{"compound": "Gd2GeCl2", "space_group": "P-3m1", "method": "r2SCAN+rVV10", "mass per unit volume [g/cm³]": 5.67, "energy relative to competing phases [meV atom⁻¹]": -29, "E_coh [eV/atom]": 4.96}
{"compound": "tetragonal rubidium calcium fluoride", "method": "r2SCAN+rVV10", "mass per unit volume [g/cm³]": 3.53, "energy relative to competing phases [meV atom⁻¹]": -10, "E_coh [eV/atom]": 4.90, "expt.": "RbCaF3 (cubic perovskite, Pm-3m): density = 3.429 g/cm³ (298 K, X-ray density)"}
{"compound": "KBa2Ga5Si", "space_group": "P-6m2", "method": "r²SCAN", "mass per unit volume [g/cm³]": 4.52, "energy relative to competing phases [meV atom⁻¹]": 56, "E_coh [eV/atom]": 3.05, "total DOS at the Fermi energy [per eV per atom]": 0.70}
{"compound": "K2NiF4-type Sr2FeO4", "method": "r2SCAN+U", "mass per unit volume [g/cm³]": 5.30, "energy relative to competing phases [meV atom⁻¹]": -21, "total DOS at the Fermi energy [per eV per atom]": 0.09}
{"compound": "ScZrN2", "space_group": "R-3m", "method": "HSE06", "mass per unit volume [g/cm³]": 5.89}
{"compound": "NbFeAs", "space_group": "Pnma", "method": "r2SCAN+rVV10", "mass per unit volume [g/cm³]": 8.73, "energy relative to competing phases [meV atom⁻¹]": 133, "E_coh [eV/atom]": 5.33, "total DOS at the Fermi energy [per eV per atom]": 0.57}
{"compound": "Ca2MnTaO6", "space_group": "P21/m", "method": "r²SCAN", "mass per unit volume [g/cm³]": 5.82, "energy relative to competing phases [meV atom⁻¹]": 10, "E_coh [eV/atom]": 6.27, "expt.": "CaMn0.5Ta0.5O3 (alloy, orthorhombic perovskite, Pnma): density = 5.811 g/cm³ (X-ray density)"}
{"compound": "KAu3S2", "space_group": "P-3m1", "method": "r2SCAN+rVV10", "mass per unit volume [g/cm³]": 7.55, "energy relative to competing phases [meV atom⁻¹]": 27, "E_coh [eV/atom]": 3.52}
{"compound": "AgSe2Cl6", "space_group": "P-1", "method": "r2SCAN+rVV10", "mass per unit volume [g/cm³]": 3.26, "energy relative to competing phases [meV atom⁻¹]": 70, "E_coh [eV/atom]": 2.27}
{"compound": "La2Rh", "space_group": "I4/mcm", "method": "PBE", "mass per unit volume [g/cm³]": 7.44, "energy relative to competing phases [meV atom⁻¹]": 104, "E_coh [eV/atom]": 5.20, "total DOS at the Fermi energy [per eV per atom]": 1.37}
{"compound": "Rh4Hg3Sn", "space_group": "Im-3m", "method": "r²SCAN", "mass per unit volume [g/cm³]": 14.10, "energy relative to competing phases [meV atom⁻¹]": 123, "E_coh [eV/atom]": 3.36, "total DOS at the Fermi energy [per eV per atom]": 0.44}
{"compound": "BaAlBO4", "space_group": "P3c1", "method": "r²SCAN", "mass per unit volume [g/cm³]": 4.46, "energy relative to competing phases [meV atom⁻¹]": 28, "E_coh [eV/atom]": 6.40}
{"compound": "GdZn", "space_group": "Pm-3m", "method": "PBE", "mass per unit volume [g/cm³]": 7.88, "E_coh [eV/atom]": 2.75, "total DOS at the Fermi energy [per eV per atom]": 1.05, "expt.": "density = 7.923 g/cm³ (CsCl type, powder, 302 K, X-ray diffraction)"}
{"compound": "ZrIrSi", "space_group": "Pnma", "method": "r²SCAN", "mass per unit volume [g/cm³]": 10.75, "E_coh [eV/atom]": 7.03, "total DOS at the Fermi energy [per eV per atom]": 0.56}
{"compound": "rock-salt NaF", "space_group": "Fm-3m", "method": "PBEsol", "mass per unit volume [g/cm³]": 2.813, "mean nearest-neighbour (NN) spacing [angstrom]": 2.314, "length of lattice vector a [angstrom]": 4.628, "mean distance between the sodium site and the 6 closest atoms [angstrom]": 2.314, "expt.": "density = 2.8 g/cm³ (villiaumite, mineral specific gravity), a = 4.62 Å (298 K)"}
{"compound": "SrTi2Al20", "space_group": "Fd-3m", "method": "r²SCAN", "mass per unit volume [g/cm³]": 3.04, "energy relative to competing phases [meV atom⁻¹]": 16, "E_coh [eV/atom]": 3.80, "total DOS at the Fermi energy [per eV per atom]": 0.30}